DFT results

Rb2Te2S (Cc) was studied in r2SCAN+rVV10, where its energy of formation equals -0.9 eV per atom.
LiY2CI2 (P-3m1) was studied in r²SCAN, where its volume equals 24 Å³ per atom.
Within MACE-MPA-0 (machine-learned potential), GaBPSb (P3m1) (remark: without LO-TO splitting) is found to have a top optical phonon of 432 cm⁻¹.
Within r2SCAN, of the electrons alone, at long wavelengths, Na3SCl (R3c) is found to have a birefringence of 0.007 and a refractive index of 1.656.
Sr3SnSe4 (I4_132) was studied in r2SCAN+rVV10, where its density equals 4.87 g/cm³, its energy above competing phases equals 36 meV/atom and its cohesive energy equals 4.39 eV/atom.
TlNbO3 (Pm-3m) was studied in r²SCAN, where its density-of-states mass of the electrons equals 3.66 mₑ, its electron mass in the lightest direction equals 0.48 mₑ, its electron mass in the heaviest direction equals 0.48 mₑ, its electrons' distance to the next band at their edge equals 2.36 eV, its density-of-states mass of the holes equals 1.27 mₑ and its hole mass in the lightest direction equals 0.51 mₑ.
Within PBEsol, A15 Zr3Au (Pm-3n) is found to have a bulk modulus of 130 GPa.
Within PBEsol, 2H-SiC (P63mc) (+2.4% uniaxial strain along [0001]) (remark: without LO-TO splitting) is found to have a top optical phonon of 790 cm⁻¹. Measurements on unstrained SiC (3C (zinc blende), F-43m) find a highest zone-centre phonon of 797.5 cm⁻¹ (292 K, FTIR reflectance).
Ta3Mo2Se2 (I4/mmm) was studied in vdW-DF3-opt2, where its volume equals 18 Å³ per atom.
Within HSE06@PBE, Mg4SeTe3 (P3m1) (-1.5% (0001) biaxial strain) is found to have a calculated band gap of 2.8 eV.
RuMo (R-3m) was studied in PBEsol, where its density equals 11.39 g/cm³, its mean distance to the nearest neighbour equals 2.728 Å, its lattice constant a equals 2.728 Å, its lattice constant c equals 13.37 Å and its mean distance from the Mo site to its 12 nearest neighbours equals 2.729 Å.
BaSeS (P2_13) was studied in r²SCAN, where its density equals 3.89 g/cm³, its energy above competing phases equals 125 meV/atom and its cohesive energy equals 4.03 eV/atom.
NaCuHfSe3 (Cmcm) was studied in r2SCAN, of the electrons alone, at long wavelengths, where its birefringence equals 0.902 and its refractive index equals 2.996.
Within PBE, CoCrS2 (R-3m) is found to have a largest atomic moment of 3.05 μB, a magnetisation of 0.00 T, a size of the spin polarisation at Fermi level of 0.0 % and a lead of parallel spins over the best other order of -21 meV per magnetic atom.
Within r2SCAN+rVV10, TaI2Cl2 (Immm) is found to have an energy of formation of -1.0 eV per atom.
Within PBEsol, Ti3SiC2 MAX phase is found to have a mean linear thermal expansion at 300 K in the full quasi-harmonic approximation by PBEsol of 7.0 10⁻⁶/K, a share of the other modes' expansion at 300 K that stiffening modes cancel, by PBEsol of 0.0 % and a mismatch with 8 × 10⁻⁶/K of the mean linear thermal expansion from 300 to 1000 K by PBEsol of 0.2 10⁻⁶/K. In the lab, it shows a linear thermal expansion coefficient of 9.1 10⁻⁶/K (312 MAX phase, polycrystal, dilatometry).
Mg6SbAsN2 (Fm-3m) was studied in r²SCAN, where its volume equals 16 Å³ per atom.
YSeH (P-6m2) (under uniaxial strain of +1.6% in the [11-20] direction) was studied in GW (G₀W₀@PBE), where its calculated smallest direct gap equals 2.869 eV.
Within BLYP, BPSe4 (I-4) is found to have a calculated band gap of 1.0 eV.
CsGaS2-mC16 was studied in r2SCAN+rVV10, where its density equals 3.67 g/cm³ and its cohesive energy equals 3.75 eV/atom.
Within PBEsol, Reuss's bound at 300 K, U2OsC2 (I4/mmm) is found to have a Reuss bulk modulus at 300 K by PBEsol of 212 GPa.
MgPb2S2Se (I4/mmm) was studied in PET-OMAD-S (machine-learned potential), where its lowest optical phonon at the zone centre (negative if imaginary) equals 33.20 cm⁻¹.
Within PBEsol, zinc-blende GaN (+1.2% (001) biaxial strain) is found to have a lowest optical phonon at the zone centre (negative if imaginary) of 520.0 cm⁻¹ and a mean electronic relative permittivity of 6.014. Experiment gives unstrained GaN (zinc blende, F-43m) an electronic permittivity of 5.35 (single crystal, 300 K).
Within r²SCAN, NbVW2 (Immm) is found to have a volume of 16 Å³ per atom.
Within r²SCAN, CaMgPt (Pnma) is found to have a share of sunlight that a flat surface absorbs of 38 %, a plasmonic quality −ε1/ε2 at 633 nm of 0.40, a reflectance at 633 nm of 62 % and a transmittance of daylight through a film 10 nm thick of 30 %.
Within PBEsol, omeiite (OsAs2) (Pnnm) is found to have a lowest optical phonon at the zone centre (negative if imaginary) of 129.5 cm⁻¹.
Sr3Zr3Se2S4 (P-62m) was studied in HSEsol, where its density equals 5.33 g/cm³ and its energy above competing phases equals 257 meV/atom.
HfMo2B3 (Cmcm) was studied in r2SCAN, from the optical spectrum, where its plasma energy of the free electrons equals 4.19 eV.
SrRh2B2 (Fddd) was studied in r2SCAN, from the optical spectrum, where its plasma energy of the free electrons equals 2.37 eV.
Within r²SCAN, β1-Ni3Si is found to have a mean Fermi velocity of 1.714 10⁵ m/s, a Drude plasma energy (mean over directions) of 1.972 eV and a resistivity times mean free path, ρλ (mean over directions) of 22.73 10⁻¹⁶ Ω m².
Mg2TiNbSn2 (P-4m2) was studied in r²SCAN, where its energy of formation equals -0.2 eV per atom.
Within r²SCAN, K3Li2Au (P4/nmm) is found to have a net moment of 0.0 μB per atom.